Calculated properties

Task: estimate the an independent-particle absorption spectrum (r2SCAN, shifted to HSE06's gap) result for ZrK<sub>4</sub>Se<sub>4</sub> (space group P-43m).
Answer: birefringence at 589 nm 0.000, 589 nm refractive index 2.13 and calculated absorption onset relative to the band gap 0.10 eV

Q: What does DFT (LDA) give for Fe<sub>4</sub>InNaO<sub>8</sub> (space group F-43m) (remark: not the ground state; doubtful)?
A: The largest atomic spin magnetic moment is 3.356 μ_B.

Q: What does hybrid DFT (HSE06) give for orthorhombic indium(II) sulfide?
A: The calculated minimum vertical gap between the valence and conduction bands is 2.25 eV.
When it is measured, the smallest direct gap is 2.58 eV (orthorhombic, single crystal, 10 K, optical absorption).

Q: What does constrained RPA (on PBEsol's bands without spin) give for VLaKO<sub>4</sub> (space group P4/nmm)?
A: The constrained-RPA on-site interaction U for the frontier d manifold is 3.6 eV, the on-site exchange interaction J of the frontier d bands in the constrained random-phase approximation is 0.37 eV, the correlation strength U/W of the frontier d bands from constrained RPA is 1.76 and the ion-to-ion electron-transfer cost over the orbitals' spread due to hopping is 2.10.

Q: What does DFT (PBEsol) give for SnSi<sub>2</sub>O<sub>6</sub> (space group C2) (-0.75% (001) biaxial strain) (remark: doubtful)?
A: The directional harmonic mean hole mass ⟨1/m<sub>h</sub>*⟩⁻¹ is 3.158 mₑ.

Q: What does r2SCAN+rVV10 give for ferrous fluoride (space group P-3m1)?
A: The density is 4.37 g/cc, the energy relative to competing phases is 121 meV atom⁻¹ and the cohesive energy is 4.50 eV/atom.
As measured, FeF2 (P42/mnm) has a cohesive energy of 4.29 eV per atom (heats of formation). As measured, FeF2 (rutile, P42/mnm) has a density of 4.28 g/cm³.

Task: estimate the DFT (r2SCAN) result for Rh<sub>3</sub>Zr<sub>5</sub>N (space group P6<sub>3</sub>/mcm).
Answer: net magnetization 0.00 μB per atom

Q: What does DFT (LDA) give for CaSrAsI (space group Pmm2)?
A: The directional harmonic mean hole mass ⟨1/m<sub>h</sub>*⟩⁻¹ is 0.831 mₑ.

Task: estimate the DFT (PBEsol) result for tetragonal silicon(IV) sulfide (space group I-42d) (-3% (001) biaxial strain).
Answer: shear sound speed (polycrystalline) 2.912 km s⁻¹ and θ<sub>D</sub>^el 347.0 K

Task: estimate the r2SCAN+rVV10 result for TlI-type silver(I) chloride.
Answer: density 6.01 g/cc, energy relative to competing phases 20 meV atom⁻¹ and cohesive energy 2.89 eV/atom
As measured, AgCl (Fm-3m) has a cohesive energy of 2.75 eV per atom. As measured, AgCl (face centered cubic, Fm-3m) has a density of 5.56 g/cm³.

Q: What does DFT (r2SCAN) give for CaSr<sub>3</sub>B<sub>8</sub>O<sub>16</sub> (space group P2)?
A: The density is 3.20 g/cc, the energy relative to competing phases is 13 meV atom⁻¹ and the cohesive energy is 6.57 eV/atom.

Q: What does hybrid DFT (HSE06) give for ZrHfBa<sub>2</sub>O<sub>6</sub> (space group Fm-3m)?
A: The calculated minimum vertical gap between the valence and conduction bands is 4.93 eV and the density is 7.26 g/cc.

Task: estimate the DFT (r2SCAN) result for SrLi<sub>4</sub>N<sub>2</sub> (space group Pmmm).
Answer: nuclear quadrupole resonance (NQR) frequency of lithium-7 0.392 MHz and quadrupole coupling constant C<sub>Q</sub> of ⁷Li 0.784 MHz

Task: estimate the DFT (PBEsol) result for BAl2P3 (space group P3m1).
Answer: volume 17.5 Å^3/atom

Task: estimate the hybrid DFT (HSE06) result for barium titanium trisulfide (space group Cc).
Answer: calculated E<sub>gap</sub> 0.59 eV
As measured, BaTiS3 (hexagonal room-temperature phase, P63cm) has a band gap of 0.3 eV (300 K, scanning tunnelling spectroscopy).

Task: estimate the DFT (r2SCAN) result for TiWC2 (space group P63/mmc).
Answer: density 10.50 g/cc, cohesive energy 7.57 eV/atom and density of states at the Fermi energy 0.09 per eV per atom